Calculated properties

r2SCAN+U gives NpO$_2$Cl$_2$ (space group Pnma) a formation energy relative to the convex hull of 0.0 meV atom⁻¹ and a theoretical density of 5.26 g/cm3. DFT-r2SCAN gives nine-layer rhombohedral BaRuO$_3$ (+1.6% uniaxial strain along [0001]) a cell length a of 5.727 angstrom, a lattice parameter c of 21.90 angstrom, a theoretical density of 6.880 g/cm3, a mean distance to the closest neighbouring atom of 2.167 angstrom, a minimum distance from Ru to its nearest neighbors of 1.987 angstrom and a longest Ru bond length in the first coordination shell of 2.006 angstrom. In experiments on unstrained BaRuO3 (9-layer polytype, R-3m), a = 5.748, c = 21.578 Å (synchrotron X-ray powder diffraction). r2SCAN + SOC predicts that valence-band holes in BaGaH$_5$ (space group P2$_1$) has a Seebeck coefficient (1e+18 cm⁻³ doping, 300 K) of 496 μV/K, a Seebeck coefficient (1e+19 cm⁻³ doping, 300 K) of 301 μV/K, a Seebeck coefficient (1e+20 cm⁻³ doping, 300 K) of 127 μV/K and a Seebeck coefficient (1e+21 cm⁻³ doping, 300 K) of 46 μV/K. DFT-HSE06 gives interstitial Zn in ilmenite-type ZnTiO3 (space group R-3) (remark: further charges may be stable) a luminescence band width at 300 K for capture of a hole by the defect with charge +1 of 0.64 eV. DFT-PBEsol gives In$_3$Al$_3$As$_2$Sb$_4$ (space group P3m1) (on the lattice of In3Al3P2Sb4) a lowest optical phonon frequency at Γ (imaginary shown as negative) of 23.37 cm⁻¹. DFT-r2SCAN gives Pu$_2$Ti$_2$O$_5$S$_2$ (space group I4/mmm) an electronic density of states at the Fermi level N(E$_F$) of 0.074 per eV per atom. PET-OMat-S (machine-learned potential) gives Nb$_2$TiSiC$_4$ (space group P3m1) (+4.5% shear strain between [1-100] and [0001]) a total energy per atom referenced to zero strain of 4.207 meV atom⁻¹ and a shear stress σ$_s$ of 2.241 GPa. DFT (LDA) predicts that RaAuSeF (space group P4/nmm) (remark: doubtful: the gap is so narrow that the bands may be crossed or inverted) has a calculated bandgap energy of 0.04 eV. DFT-r2SCAN predicts that the (001) surface of Te2O5 (space group P21) (ending in O over Te, from the bulk band edges) has a conduction band minimum below the vacuum level of 5.24 eV. r2SCAN+rVV10 predicts that C$_{16}$H$_{28}$Cu$_4$I$_4$N$_4$O$_2$S$_2$ (space group P$\bar{1}$) has a first-neighbor distance r(Cu–I) of 2.60 angstrom. rVV10 gives C$_2$H$_6$S$_2$ (space group P2$_1$2$_1$2$_1$) an effective mass of electrons of 1.60 m_e. r2SCAN-L predicts that a neutral tantalum vacancy (site 2 of 2) in ordered Zr$_{1.5}$Ti$_{1.5}$TaSi$_4$ (space group Pm) (32-atom cell) has an electronic DOS in a window of about ±0.4 eV centered on the Fermi energy of 0.427 states/eV per atom. r2SCAN shifted to the HSE06 gap predicts that NbP$_2$O$_7$ (space group P2$_1$) has a principal index of refraction at λ = 589 nm with vibration direction 35° from c of 1.78, a refractive index n$_b$ at 589 nm of 2.02 and a refractive index for 589 nm light polarised at an angle of 18° to the a-axis of 2.17. BEEF-vdW gives Fe$_3$Co$_2$ (space group I4/mmm) an electronic DOS in a window of about ±0.2 eV centered on the Fermi energy of 0.682 states/eV per atom, a spin polarization near E$_F$ of -63.20 % and a highest spin magnetic moment among all atomic sites of 2.712 μB. DFT-r2SCAN predicts that Rb$_3$(B$_{12}$H$_{12}$)I (space group R$\bar{3}$m) has a hydrostatic pressure coefficient of the energy gap of 127 meV/GPa, a calculated slope of E$_g$ versus the natural logarithm of volume of -1.88 eV, a calculated direct band gap deformation potential ∂E$_g$,dir/∂ln V of -2.14 eV and a B of 14.9 GPa. DFT-r2SCAN gives GeB2S4 (space group Cccm) a cell volume per atom of 17.0 Å^3/atom. vdW-DF-cx gives VW3N4 (space group Amm2) an electronic DOS in a window of about ±0.2 eV centered on the Fermi energy of 0.492 states/eV per atom. DFT-r2SCAN predicts that ScFe$_6$Al$_6$ (space group Immm) has an elastic tensor component C$_{11}$ of 303 GPa, an elastic tensor component C$_{12}$ of 27.2 GPa, an elastic tensor component C$_{13}$ of 75.1 GPa, an elastic tensor component C$_{22}$ of 303 GPa, an elastic tensor component C$_{23}$ of 20.5 GPa and an elastic tensor component C$_{33}$ of 305 GPa. SevenNet-l3i5 (machine-learned potential) gives NaRhF6 (space group Fm-3m) a v$_L$ (polycrystal) of 3.361 km/s, a shear sound speed (polycrystalline) of 1.577 km/s and a θ$_D$ from the mean sound velocity of 201.3 K. r2SCAN+U gives Sr3Cr2O6 (space group I4/mmm) (at 300 K) a cubic-to-harmonic force ratio in percent at classical thermal displacements of 16, a four-phonon percentage of the total scattering rate of heat-carrying phonons of 11 and a coherence contribution to lattice thermal conductivity in percent of 6. DFT-PBEsol gives ordered AlP$_{0.5}$As$_{0.5}$ (space group I$\bar{4}$2d) a cell volume per atom of 21.6 Å^3/atom. r2SCAN+rVV10 predicts that Fr$_2$GeS$_3$ (space group C2/m) has an effective electron mass at 14° to the [101] direction of 1.0 m_e, an effective electron mass at 8° to the [10$\bar{1}$] direction of 2.7 m_e and an effective mass of electrons along the crystallographic b axis of 3.2 m_e. PET-OMAD-S+D3(BJ) (machine-learned potential) gives ordered Cd$_{0.2}$Mg$_{0.6}$Zn$_{0.2}$S$_{0.4}$Te$_{0.6}$ (space group Cm) a Hill shear modulus of 15.09 GPa, a Young's modulus (Voigt–Reuss–Hill average) of 41.06 GPa, a maximum phonon frequency at Γ (simulation cell) of 362.1 cm⁻¹, a mixing energy relative to CdZn$_4$S$_2$Te$_3$ and CdMg$_4$S$_2$Te$_3$ in the Cm structure of 35.00 meV atom⁻¹, a Hill-averaged Poisson ratio of 0.360 and a v$_L$ (polycrystal) of 3.999 km/s. r2SCAN+rVV10 gives ScNpCl$_6$ (space group C2/m) an in-plane electron mass of 1.8 m_e, a m$_e$* (DOS) of 2.0 m_e, a 300 K effective density of conduction-band states N$_C$ of 6.8e+19 per cm³, a gap to the next-higher conduction band in the same spin channel of 0.06 eV, an opposite-spin CB edge relative to the overall CB minimum of 0.16 eV and a hole effective mass m$_p$* of 7.0 m_e.